YNiSiN [P4/nmm]
functional: r2SCAN
Y 4d partial density of states at the Fermi level per eV per Y atom: 0.38
Ni 3d partial density of states at the Fermi level per eV per Ni atom: 0.66
Si 3p partial density of states at the Fermi level per eV per Si atom: 0.29
N 2p partial density of states at the Fermi level per eV per N atom: 0.13

Ru5Ga4Ge [P4/mmm, tetragonal]
functional: r2SCAN
plasma energy: 6.50 eV
rms Fermi velocity ⟨v_F²⟩^(1/2): 5.29 ×10⁵ m/s
bulk resistivity × electron mean free path: 7.59 ×10⁻¹⁶ Ω m²
minimum plasma frequency: 6.08 eV
Drude plasma energy (maximum over directions): 6.70 eV
ρλ along the most favorable axis: 6.91 ×10⁻¹⁶ Ω m²

ordered Hf0.5Zr0.5O2 [Pc, monoclinic], complex formed by an interstitial H atom and Sr on the Hf site, an ordered alloy
functional: HSE06
remark: the host may rearrange around Sr_Hf–H_i(+2); the host may rearrange around Sr_Hf–H_i(+1)
(+1/+2) double donor level above the valence band: 0.61 eV
(+1/+2) double donor level below the conduction band: 4.98 eV

La2Zr2O7 [Fd-3m, cubic]
functional: r2SCAN
elastic shear modulus: 89 GPa
E: 228 GPa
measured: shear modulus 94.2 GPa (pyrochlore, ceramic, 298 K, fully dense value, ultrasonic pulse-echo), Young's modulus 236.2 GPa (polycrystal, 95.5% dense, pulse-echo)

ZnInF5 [C2/c, monoclinic]
functional: r²SCAN shifted to the HSE06 gap
refractive index in the long-wavelength limit: 1.47
electronic part of the relative permittivity (εel): 2.16
index of refraction at 589 nm: 1.48
birefringence in the long-wavelength limit: 0.023
optical anisotropy Δn (589 nm): 0.024
Abbe number Vd: 73

RbNdSe2(0001) [R-3m] deposited on ZrS2(0001) [P-3m1]
functional: r²SCAN+rVV10
work of separation W_sep: 0.402 J/m2
shortest interatomic distance across the interface: 3.25 Å
interface dipole Δ: -3.59 eV

Y3IrPtAgIn3 [P3, trigonal]
functional: r²SCAN+SOC
DOS within ~0.4 eV of EF: 0.517 states/eV per atom

Hg2TeI2 [P2_13, cubic]
functional: r²SCAN+rVV10
ΔHf: -0.25 eV atom⁻¹

PtS2 on HfSe2
functional: r²SCAN+rVV10 with HSE06 band edges
conduction band lineup (PtS2 measured from HfSe2): 0.485 eV

TiNb2Ru5Al2 [P4/mmm, tetragonal]
functional: LDA
ΔHf: -0.56 eV atom⁻¹

iodosodalite (Na4Al3Si3O12I)
functional: r2SCAN
Pugh's ratio B/G: 1.98
speed of longitudinal sound waves: 6.24 km s⁻¹
speed of sound (transverse waves): 3.43 km s⁻¹
Debye-averaged speed of sound: 3.82 km s⁻¹
Debye characteristic temperature: 452 K
minimal lattice thermal conductivity (k_min): 1.2 W m-1 K-1

HfNbCoSi2 [C2/m, monoclinic], +3% biaxial strain in the (010) plane
functional: HSE06
volume per atom: 15.0 Å3/atom

Nb5Ga3B [P6_3/mcm, hexagonal]
functional: r2SCAN
ΔHf: -0.55 eV atom⁻¹

Mg2SnGeP4 [I-4, tetragonal]
functional: MACE-MPA-0 (machine-learned potential)
bulk modulus B: 74 GPa

Rb3Y(BO3)2 [P-3m1, trigonal]
functional: r2SCAN
shortest B–O bond length: 1.39 Å
shortest Y–O bond length: 2.28 Å
shortest Rb–O bond length: 2.85 Å

In2Al4AsSb5 [P3m1, trigonal]
functional: PBEsol
volume per atom: 29.8 Å3/atom

Mg4Pt2Ag [R-3m, rhombohedral]
functional: r2SCAN
volume per atom: 18.0 Å3/atom

Zn4BeS5 [I-4m2, tetragonal]
functional: r²SCAN with HSE06 band edges
p-type pinning level above the valence band edge: -0.24 eV
n-type Fermi-level limit below the conduction band edge: 0.73 eV

HgAsP [P3m1, trigonal]
functional: r²SCAN+rVV10
ΔHf: 0.07 eV atom⁻¹

NbMn2C2 [R-3m, rhombohedral], (0001) surface
functional: r2SCAN
specific surface energy: 1.54 J/m2

Y4MgAgAl2 [R-3m]
functional: r2SCAN
bulk modulus B: 63 GPa

FeCoPdNi [P2/m, monoclinic], +1% biaxial strain in the (001) plane, other dimensions held
functional: PBEsol
average nearest-neighbour interatomic distance: 2.560 Å
minimum first-shell distance around Ni: 2.560 Å
d_max from Ni to its first coordination shell: 2.637 Å

TaVRh2 [P4/mmm]
functional: r2SCAN
bulk modulus B: 234 GPa

BaHI [P4/nmm, tetragonal]
functional: HSE06
calculated Eg^dir: 3.58 eV
calculated SOC-corrected band gap: 3.46 eV